{"formula": "ordered Ta3.5Nb0.5Pt", "sg": "Amm2, orthorhombic", "xc": "r2SCAN", "calculated band gap [eV]": 0.00}
{"formula": "Na3OCl (110) with a MoO3 (100) overlayer", "xc": "r²SCAN+rVV10", "work of separation [J/m²]": 0.70, "shortest distance across [Å]": 2.23, "interface dipole [eV]": 3.61}
{"formula": "LaYGa2Al2", "sg": "P-3m1, trigonal", "xc": "r2SCAN", "field gradient Vzz (Ga) [×10²¹ V/m²]": 2.14, "field gradient's asymmetry (Ga)": 0.00, "quadrupole coupling size (Ga) [MHz]": 8.85, "highest NQR line (Ga) [MHz]": 4.43, "field gradient Vzz (Al) [×10²¹ V/m²]": 0.42, "field gradient's asymmetry (Al)": 0.00}
{"formula": "C20H28Ag2N4O10S2", "sg": "P-1", "xc": "r²SCAN+rVV10", "calculated band gap [eV]": 2.64}
{"formula": "YRh5SnP2", "sg": "P4/mmm, tetragonal", "xc": "r2SCAN", "elastic constant (C11) [GPa]": 307, "elastic constant (C12) [GPa]": 113, "elastic constant (C13) [GPa]": 132, "elastic constant (C33) [GPa]": 287, "elastic constant (C44) [GPa]": 116, "elastic constant (C66) [GPa]": 112}
{"formula": "NaLa(CO3)2", "sg": "Pmc21, orthorhombic", "xc": "r2SCAN", "elastic constant (C44) [GPa]": 37.2, "elastic constant (C55) [GPa]": 29.9, "elastic constant (C66) [GPa]": 23.1}
{"formula": "Zn5Te2SSe2", "sg": "P1", "case": "P1 order with 50% unlike pairs", "xc": "HSE06", "formation energy [eV/atom]": -0.77}
{"formula": "MgIr3B4", "sg": "Cmcm", "xc": "r2SCAN", "states at Fermi level with spin-orbit coupling [per eV per atom]": 0.17, "cohesive energy with spin-orbit coupling [eV/atom]": 6.02}
{"formula": "Ga23O27N5", "sg": "P1", "xc": "r2SCAN", "electron mass (at 7° from [110]) [m_e]": 0.25, "electron mass (at 7° from [1−10]) [m_e]": 0.26, "electron mass (at 5° from the normal to the ab plane) [m_e]": 0.28}
{"formula": "La2AgAuGe2", "sg": "P-6m2", "xc": "r2SCAN", "permittivity at 633 nm (ε1)": 1.0, "permittivity at 633 nm (ε2)": 15}
{"formula": "bismuth silicon oxide", "sg": "I23, cubic", "case": "H_i", "xc": "HSE06", "transition level above valence band (+1/-1) [eV]": 2.92, "transition level below conduction band (+1/-1) [eV]": 0.69}
{"formula": "KVMo2O8", "sg": "C2/c, monoclinic", "xc": "r²SCAN + SOC", "spin magnetisation [T]": 0.12}
{"formula": "ordered ZrS0.5Se0.5Te", "sg": "P3m1, trigonal", "case": "+0.5% uniaxial deformation along [11-20]", "xc": "rVV10", "lowest optical phonon at the zone centre (negative if imaginary) [cm⁻¹]": 23.78}
{"formula": "Ir2InB2", "sg": "I4/mmm", "xc": "r2SCAN", "interband ε2 (0.5 eV)": 28, "interband ε2 (0.75 eV)": 21, "interband ε2 (1 eV)": 17, "interband ε2 (1.25 eV)": 14, "interband ε2 (1.5 eV)": 13, "interband ε2 (2 eV)": 14}
{"formula": "La2Zn5Ga3", "sg": "P-4m2, tetragonal", "xc": "PBEsol", "volume [Å³/atom]": 19.0}
{"formula": "ordered Ga0.25In0.5Al0.25N", "sg": "Cmmm, orthorhombic", "xc": "PBEsol", "lowest optical phonon at the zone centre (negative if imaginary) [cm⁻¹]": -153.0}
{"formula": "CuCdGe2O6", "sg": "C2/c, monoclinic", "xc": "r²SCAN+U", "net magnetic moment [μB/atom]": 0.10}
{"formula": "WMo3S8", "sg": "P-6m2", "xc": "r²SCAN+rVV10", "highest mode slope [cm-1/GPa]": 3.0, "highest mode Gruneisen parameter": 0.26, "least Gruneisen parameter of modes from 50 cm-1": 0.17, "bulk modulus [GPa]": 41}
{"formula": "Sr2Zn2In4SnPb", "sg": "P4mm, tetragonal", "case": "m/n superlattice, m = 1, n = 1", "xc": "SCAN", "remark": "doubtful: the k-mesh, or the interpolation on it, may be too coarse", "density of states within about 0.4 eV of the Fermi level [states/eV per atom]": 0.273}
{"formula": "NaCoIO6", "sg": "P312, trigonal", "xc": "r²SCAN shifted to the HSE06 gap", "onset of direct absorption at 1 per μm [eV]": 2.97, "calculated onset above band gap [eV]": 0.02, "onset of direct absorption at 10 per μm [eV]": 3.42, "direct absorption at 589 nm [per μm]": 0.00, "efficiency of an ideal solar cell 0.5 μm thick by direct absorption [%]": 4.7}
{"formula": "Ti5Nb2Au", "sg": "I4/mmm", "xc": "r2SCAN", "lattice constant a [Å]": 6.447, "lattice constant c [Å]": 6.511}
{"formula": "strontium stannate", "sg": "Imma, orthorhombic", "case": "under biaxial strain of -2% in the (100) plane", "experiment": "unstrained SrSnO3 (Pnma): volume = 13.13 Å³/atom (diffraction)", "xc": "r2SCAN", "volume [Å³/atom]": 13.0}
{"formula": "AgAuZn6", "sg": "R-3", "xc": "r2SCAN", "plasma frequency [eV]": 7.09, "rms Fermi velocity [×10⁵ m/s]": 11.4, "resistivity times mean free path [×10⁻¹⁶ Ω m²]": 11.8, "lowest plasma frequency [eV]": 7.04, "highest plasma frequency [eV]": 7.19, "resistivity times mean free path along best axis [×10⁻¹⁶ Ω m²]": 11.7}
{"formula": "Y2Te4O11", "sg": "C2/c, monoclinic", "case": "T/K = 600", "xc": "r2SCAN", "median speed (heat carriers along the worst direction) [km/s]": 1.6, "median lifetime (heat carriers along the worst direction) [ps]": 5.5}
{"formula": "Y3Ag2Zn2", "sg": "C2/m, monoclinic", "xc": "r2SCAN", "states at the Fermi level per eV per atom of its element (Y 4d)": 0.90, "states at the Fermi level per eV per atom of its element (Ag 4d)": 0.052, "states at the Fermi level per eV per atom of its element (Zn 3d)": 0.009}
{"formula": "BaAu4Sn12", "sg": "Im-3, cubic", "xc": "r2SCAN", "permittivity at 633 nm (ε1)": -10, "permittivity at 633 nm (ε2)": 32}
{"formula": "ScCo2GaC", "sg": "Cmcm", "xc": "r2SCAN", "mean Bader charge (Sc) [e]": 1.74, "mean Bader charge (Co) [e]": -0.16, "mean Bader charge (Ga) [e]": -0.14, "mean Bader charge (C) [e]": -1.29}
{"formula": "La6ZnAl3", "sg": "P21/m, monoclinic", "xc": "r2SCAN", "remark": "metallic, and in good metals electrons carry most of the heat", "bulk over shear modulus": 2.60, "longitudinal sound speed [km/s]": 3.23, "transverse sound speed [km/s]": 1.63, "mean sound speed [km/s]": 1.82, "Debye temperature [K]": 177, "minimum lattice thermal conductivity [W/(m K)]": 0.38}
{"formula": "Zn2SiO4", "sg": "I-42d", "experiment": "Zn2SiO4 (willemite, R-3): density = 3.9 g/cm³", "xc": "r2SCAN", "energy above hull [meV/atom]": 16, "cohesive energy [eV/atom]": 4.96, "density [g/cm³]": 4.67}
{"formula": "K2LiPbBr5", "sg": "Cmc21, orthorhombic", "xc": "r²SCAN+rVV10", "energy above hull [meV/atom]": 9, "cohesive energy [eV/atom]": 3.17, "density [g/cm³]": 4.10, "formation energy with spin-orbit coupling [eV/atom]": -1.585}
{"formula": "TlCdZrF7", "sg": "Cmcm, orthorhombic", "xc": "r2SCAN", "remark": "has imaginary modes", "electronic permittivity": 2.58, "refractive index": 1.60, "birefringence": 0.018, "reflectance below the gap": 0.054, "electronic polarisability [Å³ per formula unit]": 13.2, "highest polar longitudinal frequency [cm-1]": 592}
{"formula": "La5Sn3", "sg": "P63/mcm, hexagonal", "xc": "r2SCAN", "mean phonon frequency (La) [cm-1]": 79, "mean phonon frequency (Sn) [cm-1]": 95}